Computed values

Crystal; Space group; Case; Method; Remark; Result; measured
Sc5Cu2; C2/c; neutral He interstitial, 28-atom cell; HISS; -; DOS within ~0.4 eV of EF 0.533 states/eV per atom; -
La6Si2C; P21/c; -; r2SCAN; -; V/N 30.2 A^3/atom; -
Ba2CuCoN2; P2/c; -; r2SCAN; -; "ρ_calc 5.71 g/cm^3; energy above the convex hull of competing phases 5 meV/atom; E_coh 4.23 eV atom⁻¹"; -
CsRbSbF5; Amm2; -1.6% isotropic strain within the (100) plane; r2SCAN; -; V/N 19.8 A^3/atom; -
Y2TiSnO7; Imma; -; r2SCAN; -; "elastic constant C11 315 GPa; elastic constant C12 132 GPa; elastic constant C13 107 GPa; elastic constant C22 356 GPa; elastic constant C23 127 GPa; elastic constant C33 344 GPa"; -
CuSbTe2; Pna21; -; r2SCAN+rVV10; -; "average Bader volume of Cu 16.3 Å^3; average Bader volume of Sb 30.1 Å^3; average Bader volume of Te 36.3 Å^3"; -
Mn3Ni3As2P; P-62m; -; r2SCAN; -; bulk modulus B 121 GPa; -
ScIn(AsO4)2; I-4m2; -; r2SCAN; -; "elastic constant C11 254 GPa; elastic constant C12 59.0 GPa; elastic constant C13 119 GPa; elastic constant C33 368 GPa; elastic constant C44 75.8 GPa; elastic constant C66 31.1 GPa"; -
Ba4PtTi2O10; Cmce; Pt vacancy; r2SCAN with HSE06 band edges; further charges may be stable; "zero-phonon line for electron capture in charge state -3 2.68 eV; Franck-Condon shift dFC for capture of an electron by a center of charge -3 0.95 eV; mean phonon energy Eph for capture of an electron by the -3 charge state 48 meV; Huang–Rhys factor (lower bound) for electron capture in the -3 charge state 19.8; classical barrier for nonradiative electron capture in the -3 charge state 0.79 eV; photoluminescence peak energy for radiative recombination of a conduction-band electron with the defect in charge state -3 1.73 eV"; -
BaZn2V2O8; R-3; -; HSE06; -; calculated VBM–CBM gap 4.70 eV; -
LaCoIn4; Cmcm; -; PBEsol+DMFT; -; "highest long-lived on-site d-electron moment in the paramagnetic (PM) phase 0.220 μB; max. instantaneous d moment 1.406 μB; quasi-particle mass in units of the bare band mass 1.260"; -
CdAlAsSe; R3m; nitrogen-on-selenium substitution, under the most favorable growth conditions for the defect; r2SCAN+rVV10 with HSE06 band edges; -; "formation energy at the VBM for charge state 0 3.58 eV; formation energy at the VBM for charge state -1 3.65 eV"; -
cubic Ni3B7O13Cl boracite; -; -; HSE06; -; magnitude of the largest Ni magnetic moment within atomic spheres 1.73 μB; -
CuSnBi; P-43m; -; TM; -; V/N 23.4 A^3/atom; -
CsK3Bi2O5; Cm; -; r2SCAN; -; formation enthalpy -1.46 eV atom⁻¹; -
BaF2; P-62m; -; LAK; doubtful: it includes the strain energy of another functional's geometry; total energy relative to the CaF₂-type structure 19.09 meV/atom; -
CsZn4As3; P4/mmm; -; MS1; -; V/N 23.5 A^3/atom; volume = 23.08 Å³/atom (200 K, diffraction)
K4CuV5O15Cl; P4; -; r2SCAN+U; -; "energy above the convex hull 0.0 meV/atom; ρ_calc 2.91 g/cm^3"; -
Ba3Al3As5; R-3c; lanthanum-on-barium substitution, 6a (0, 0, 0.25); r2SCAN+rVV10 with HSE06 band edges; -; "N_unpaired (q = +1) 0.00; N_unpaired (q = 0) 1"; -
V2IrC(11-20); P63/mmc; 7.1 Å slab; vdW-DF-C09; doubtful: it includes the strain energy of another functional's geometry; surface formation energy 3.83 J m⁻²; -
Al2SiTe6; C2/c; -; r2SCAN+rVV10 shifted to the HSE06 gap; -; "refractive index at 11° from [001] at a wavelength of 589 nm 2.93; b-axis refractive index at 589 nm 3.27; principal refractive index at 589 nm (40° from a) 3.97"; -
La3Mg7Ga4; C2/m; -; r2SCAN; -; "ρ_calc 4.30 g/cm^3; energy above the convex hull of competing phases 19 meV/atom; E_coh 2.92 eV atom⁻¹; electronic density of states at the Fermi level N(EF) 0.41 per eV per atom"; -
CaMn2O4 marokite; -; -; r2SCAN+U and HSE06; -; highest polar longitudinal optical phonon frequency 774 cm⁻¹; -
SnNb3S6; P6322; -; r2SCAN; -; "interband contribution to ε2 at 3 eV 11; interband contribution to ε2 at 5 eV 13"; -